| formula | volume of the conventional unit cell, lab-measured |
|---|---|
| Mn7SiO12 (braunite, I41/acd, 160 atoms per cell) | 1652 Å³, or 10.33 Å³ per atom |
| C10H8Cl2CoN2 (P-1, 46 atoms per cell, 180 K, diffraction) | 527.2 Å³, or 11.46 Å³ per atom |
| Rb4O6 (I-43d, Z = 4, powder, 300 K, XRD Rietveld refinement) | 810.2 Å³, or 20.26 Å³ per atom |
| MgNi2 (C36 Laves, P63/mmc, 24 atoms per cell) | 319.3 Å³, or 13.30 Å³ per atom |
| Mg(HO)2 (P-3m1, Z = 1, four-circle X-ray diffraction) | 40.64 Å³, or 8.13 Å³ per atom |
| MgSe (rock salt, Fm-3m, Z = 4) | 163 Å³, or 20.37 Å³ per atom |
| V (Im-3m, 2 atoms per cell, diffraction) | 27.65 Å³, or 13.83 Å³ per atom |
| HoCrO4 (I41/amd, 24 atoms per cell, powder X-ray diffraction) | 317 Å³, or 13.21 Å³ per atom |
| NdN (Fm-3m, 8 atoms per cell) | 135.9 Å³, or 16.98 Å³ per atom |
| TiO (P-62m, Z = 3, single crystal, X-ray diffraction) | 62.14 Å³, or 10.36 Å³ per atom |
| Ba3NaIrO6 (R-3c, hexagonal axes, Z = 6, single crystal, single-crystal X-ray diffraction) | 1058 Å³, or 16.02 Å³ per atom |
| CuCo2S4 (carrollite, Fd-3m, Z = 8, powder) | 851.4 Å³, or 15.20 Å³ per atom |
| Na3TiP3NO9 (P213, Z = 4, 298 K, diffraction) | 856.9 Å³, or 12.60 Å³ per atom |
| Ba3MgTa2O9 (hexagonal perovskite, P-3m1, Z = 1, ceramic, 298 K) | 204.9 Å³, or 13.66 Å³ per atom |
| Yb4As3 (R3c, hexagonal axes, Z = 6, diffraction) | 1028 Å³, or 24.48 Å³ per atom |
| Co3O4 (Fd-3m, Z = 8, powder X-ray diffraction) | 527.5 Å³, or 9.42 Å³ per atom |